Simulation summary

According to r2SCAN, tetragonal AlLiS<sub>2</sub> (space group P4<sub>3</sub>2<sub>1</sub>2) has a cell volume per atom of 20.5 A^3/atom. At the r2SCAN+rVV10 level, rhombohedral IrLa<sub>2</sub>I (space group R-3m) shows a cell volume per atom of 31.7 A^3/atom. At the r2SCAN+rVV10 level, I-WCu<sub>2</sub>S<sub>4</sub> shows a cell volume per atom of 21.0 A^3/atom. According to r2SCAN, tetragonal ZnPt<sub>5</sub>P (space group P4/mmm) has a cell volume per atom of 15.0 A^3/atom. According to MACE-MPA-0 (machine-learned potential), vacancy-ordered double perovskite SnRb<sub>2</sub>Cl<sub>6</sub> (space group Fm-3m) has a cell volume per atom of 31.5 A^3/atom. When it is measured, the volume is 28.94 Å³/atom (diffraction). At the HSE06 level, γ-P<sub>3</sub>N<sub>5</sub> shows a cell volume per atom of 9.4 A^3/atom. When it is measured, the volume is 9.25 Å³/atom (diffraction). According to r2SCAN+rVV10, orthorhombic VO (space group Pmmn) has a cell volume per atom of 9.6 A^3/atom. When VO (Fm-3m) is measured, the volume is 8.57 Å³/atom (diffraction). At the PW91 level, tetragonal GaYN<sub>2</sub> (space group P-4m2) shows a cell volume per atom of 15.1 A^3/atom.